First-principles data

According to r2SCAN, ScPO4 (scandium orthophosphate) (P6_3mc) has a C_V,m at 50 K of 26.4 J/(mol K), a C_V,m at 100 K of 46.8 J/(mol K), a C_V,m at 200 K of 78.6 J/(mol K), a C_V,m at 298 K of 99.0 J/(mol K), a C_V,m at 600 K of 129.0 J/(mol K) and a C_V,m at 1000 K of 141.0 J/(mol K). Experimentally, ScPO4 (I41/amd) has a heat capacity of 93.05 J/(mol K) (298 K).
At the r2SCAN level, AgMnSe2 (R3m) shows a C_V,m at 50 K of 46.0 J/(mol K), a C_V,m at 100 K of 75.6 J/(mol K), a C_V,m at 200 K of 92.0 J/(mol K), a C_V,m at 298 K of 96.4 J/(mol K), a C_V,m at 600 K of 98.8 J/(mol K) and a C_V,m at 1000 K of 99.6 J/(mol K).
At the r2SCAN+U level, double perovskite lanthanum nickel manganese oxide (La2NiMnO6) (P2_1/c) shows a C_V,m at 50 K of 31 J/(mol K), a C_V,m at 100 K of 84 J/(mol K), a C_V,m at 200 K of 161 J/(mol K), a C_V,m at 298 K of 199 J/(mol K), a C_V,m at 600 K of 234 J/(mol K) and a C_V,m at 1000 K of 244 J/(mol K).
According to r2SCAN+rVV10, K2MgSnTe4 (I-42m) has a C_V,m at 50 K of 101.6 J/(mol K), a C_V,m at 100 K of 157.6 J/(mol K), a C_V,m at 200 K of 186.4 J/(mol K), a C_V,m at 298 K of 193.6 J/(mol K), a C_V,m at 600 K of 197.6 J/(mol K) and a C_V,m at 1000 K of 199.2 J/(mol K).
According to r2SCAN+rVV10, Ag2WS4 (silver tetrathiotungstate) (P-42m) has a C_V,m at 50 K of 58.1 J/(mol K), a C_V,m at 100 K of 100.1 J/(mol K), a C_V,m at 200 K of 142.1 J/(mol K), a C_V,m at 298 K of 157.5 J/(mol K), a C_V,m at 600 K of 170.1 J/(mol K) and a C_V,m at 1000 K of 172.9 J/(mol K).
According to r2SCAN, EuIr4In2Ge4 (I-42m) has a C_V,m at 50 K of 98 J/(mol K), a C_V,m at 100 K of 190 J/(mol K), a C_V,m at 200 K of 246 J/(mol K), a C_V,m at 298 K of 261 J/(mol K), a C_V,m at 600 K of 271 J/(mol K) and a C_V,m at 1000 K of 273 J/(mol K).
At the r2SCAN level, Ba2TiOF6 (Cc) shows a C_V,m at 50 K of 54 J/(mol K), a C_V,m at 100 K of 121 J/(mol K), a C_V,m at 200 K of 188 J/(mol K), a C_V,m at 298 K of 215 J/(mol K), a C_V,m at 600 K of 239 J/(mol K) and a C_V,m at 1000 K of 246 J/(mol K).
At the r2SCAN level, Cs3LiF4 (C2/m) shows a C_V,m at 50 K of 81.6 J/(mol K), a C_V,m at 100 K of 132.0 J/(mol K), a C_V,m at 200 K of 170.4 J/(mol K), a C_V,m at 298 K of 184.0 J/(mol K), a C_V,m at 600 K of 195.2 J/(mol K) and a C_V,m at 1000 K of 197.6 J/(mol K).
According to r2SCAN+rVV10, Gd2GeCl2 (P-3m1) has a C_V,m at 50 K of 44.5 J/(mol K), a C_V,m at 100 K of 90.0 J/(mol K), a C_V,m at 200 K of 114.0 J/(mol K), a C_V,m at 298 K of 120.0 J/(mol K), a C_V,m at 600 K of 123.5 J/(mol K) and a C_V,m at 1000 K of 124.5 J/(mol K).
At the r2SCAN+rVV10 level, orthorhombic cesium lead trichloride (CsPbCl3) (Pnma) shows a C_V,m at 50 K of 76.5 J/(mol K), a C_V,m at 100 K of 105.5 J/(mol K), a C_V,m at 200 K of 119.0 J/(mol K), a C_V,m at 298 K of 122.0 J/(mol K), a C_V,m at 600 K of 124.0 J/(mol K) and a C_V,m at 1000 K of 124.5 J/(mol K). In experiments on CsPbCl3 (Pnma), the heat capacity is 121.4 J/(mol K) (298 K, pulse transient).
According to r2SCAN, Fe5Si (P-3m1) has a C_V,m at 50 K of 16.8 J/(mol K), a C_V,m at 100 K of 65.4 J/(mol K), a C_V,m at 200 K of 117.6 J/(mol K), a C_V,m at 298 K of 133.8 J/(mol K), a C_V,m at 600 K of 145.2 J/(mol K) and a C_V,m at 1000 K of 148.2 J/(mol K).